Calculated properties

Sc4PbC2Bi [P-6m2]
functional: r²SCAN
interband ε2 (3 eV): 10
interband ε2 (5 eV): 8.3

Mn2B3 [Cmcm], (0 0 1) facet, top layer Mn2B3, then Mn2B3
functional: r²SCAN
outer atoms move out from slab middle (Mn): -0.01 Å
outer atoms move out from slab middle (B): -0.05 Å

K2LiMnP2 [Ibam]
functional: r²SCAN
site moments (Mn): 3.70 μB
site moments (P): -0.08 μB

Zn2MnBr6 [Ibam]
functional: r2SCAN+U+rVV10
mean Bader charge (Zn): 1.03 e
mean Bader charge (Mn): 1.32 e
mean Bader charge (Br): -0.56 e

Ca3Zn3BiP2H3 [R3]
functional: PBEsol
volume: 16.9 Å³/atom

NbPt4Be3 [P4/mmm]
functional: r²SCAN
states at the Fermi level: 0.26 per eV per atom

Sb2ScAlO6 [R3m]
functional: LDA
formation energy: -2.42 eV/atom

Ti2GaGe3 [C222], (0 1 1) facet
functional: r²SCAN
surface energy: 1.32 J/m2

Hf2Ti2O [P4/mmm], uniaxial strain ε = +2% along [110]
functional: HSEsol
density of states within about 0.2 eV of the Fermi level: 0.501 states/eV per atom
energy relative to the unstrained cell: 4.740 meV/atom
uniaxial stress, positive in tension: 4.845 GPa

C15 HfMo2
functional: HSE06
formation energy: -0.15 eV/atom
measured: formation enthalpy -19.2 kJ/mol (powder, high-temperature direct synthesis calorimetry)

1T-niobium disulphide, uniaxial strain ε = -2.4% along [1-100]
functional: r2SCAN+D3(BJ)
lattice constant a: 3.310 Å
lattice constant c: 5.888 Å
density: 4.600 g/cm³
mean distance to the nearest neighbour: 2.458 Å
shortest distance from S to its first shell of neighbours: 2.458 Å
longest distance from S to its first shell of neighbours: 2.469 Å
measured: NbS2 (P-3m1): a = 3.42, c = 5.938 Å (film, 293 K, synchrotron powder XRD); unstrained NbS2 (rhombohedral, R3m): density 4.4 g/cm³ (298 K)

Ca2MgSn [P4/mmm]
functional: r²SCAN
interband ε2 (0.5 eV): 4.5
interband ε2 (0.75 eV): 19
interband ε2 (1 eV): 39
interband ε2 (1.25 eV): 25
interband ε2 (1.5 eV): 19
interband ε2 (2 eV): 18

Ca2Ag3ZnSn4 [P-4m2]
functional: r²SCAN
mean interband ε2 from 800 to 2500 nm: 25

Zn5S4Te [R3m], at 1.5 GPa
functional: r²SCAN
remark: without LO-TO splitting
highest zone-center phonon: 348 cm-1

MgLaPd2 [R-3m]
functional: r2SCAN+rVV10
remark: doubtful: it includes the strain energy of another functional's geometry
formation energy: -0.75 eV/atom

Sr2FeHfO6 [C2/m]
functional: r2SCAN+U
formation energy: -2.94 eV/atom